DFT results

Formula & Space group & Case & experiment & Functional & Result \\
\hline
FeZrF6 & R-3 & - & - & r²SCAN & density 3.51 g/cm³; energy above competing phases 24 meV/atom; cohesive energy 5.35 eV/atom \\
wurtzite gallium mononitride & P6$_{3}$mc, No. 186 & (0001) biaxial strain, ε = -2% & unstrained GaN (P63mc): volume 11.52 Å³/atom (diffraction) & PBEsol & volume 11.0 Å³/atom \\
CsCuHfS$_{3}$ & Cmcm, No. 63 & - & - & r²SCAN & energy to give off solid S 1.65 eV per S atom; mass that the first step gives off as S 4.5 % \\
AuCd-type MoPt & - & - & - & PBEsol & mean Fermi velocity 3.778 10⁵ m/s; shear modulus (Hill average) 157.3 GPa; Young's modulus (Hill average) 403.1 GPa; Poisson's ratio (Hill average) 0.281; longitudinal speed of sound in a polycrystal 5.639 km/s; transverse speed of sound in a polycrystal 3.112 km/s \\
Li$_{2}$Ti(BO$_{3}$)$_{2}$ & R$\bar{3}$, No. 148 & - & - & HSE06 & calculated least direct gap 5.03 eV; density 3.03 g/cm³; energy above competing phases 40 meV/atom \\
SrOsO$_{3}$ & Pnma, No. 62 & - & - & r2SCAN, from the optical spectrum & plasma energy of the free electrons 3.16 eV \\
MgZnO$_{2}$ & P3m1, No. 156 & (0001) biaxial strain, ε = -1.5% & Mg0.5Zn0.5O (alloy): band gap 4.5 eV (film) & LDA & calculated band gap 1.65 eV \\
Li$_{2}$CuSn$_{2}$ & P$\bar{3}$m1, No. 164 & - & - & r²SCAN & share of sunlight that a flat surface absorbs 44 %; plasmonic quality −ε1/ε2 at 633 nm 0.00; reflectance at 633 nm 31 %; transmittance of daylight through a film 10 nm thick 47 %; contrast of the reflectance between polarisations at 633 nm 8 points; ratio of the second-greatest to the greatest of the three principal plasma energies 1 \\
L12 MnPt$_{3}$ & - & - & ordered moment 3.6 μB (for Mn, 77 K, neutron diffraction with magnetization), saturation magnetisation 0.8 T (annealed, atomically ordered) & r²SCAN & largest atomic moment 4.06 μB; magnetisation 0.89 T; size of the spin polarisation at Fermi level 22 %; lead of parallel spins over the best other order 29 meV per magnetic atom \\
Cs$_{3}$NaGe$_{4}$ & Cmcm, No. 63 & temperature: 300 & - & r²SCAN & share of the heat-carrying phonons' scattering that is by four-phonon collisions at 300 K by the Boltzmann equation in r2SCAN 16 %; free path beyond which half of the heat is carried at 300 K by the Boltzmann equation in r2SCAN 5.0 nm \\
B1 scandium monosulphide & - & - & - & RPBE & density of states within about 0.2 eV of the Fermi level 0.570 states/eV per atom; mean Fermi velocity 6.865 10⁵ m/s; Drude plasma energy (mean over directions) 6.349 eV; resistivity times mean free path, ρλ (mean over directions) 8.900 10⁻¹⁶ Ω m² \\
rubidium tellurite & P2$_{1}$/c, No. 14 & - & Rb2TeO3 (C2/m): volume 22.73 Å³/atom (diffraction) & r²SCAN & volume 22.4 Å³/atom \\
Sn$_{3}$ZrS$_{4}$Se$_{4}$ & P$\bar{3}$m1, No. 164 & - & - & LDA & hole mass (harmonic mean over directions) 0.549 m_e \\
MgZn5O6 & Cm & +3.6% uniaxial strain along [001] & - & HSE06@PBE & calculated smallest direct gap 2.723 eV \\
Sr$_{3}$ReN$_{4}$ & Fmm2, No. 42 & - & - & PBEsol with the coupling to phonons & Sommerfeld coefficient γ 15.34 mJ/(mol K²) \\
WMoIrAg & Pmm2, No. 25 & - & - & PET-OMat-S (machine-learned potential) & shear modulus (Hill average) 99.75 GPa; Young's modulus (Hill average) 263.3 GPa; Poisson's ratio (Hill average) 0.320; longitudinal speed of sound in a polycrystal 4.942 km/s; transverse speed of sound in a polycrystal 2.544 km/s; elastic Debye temperature 339.3 K \\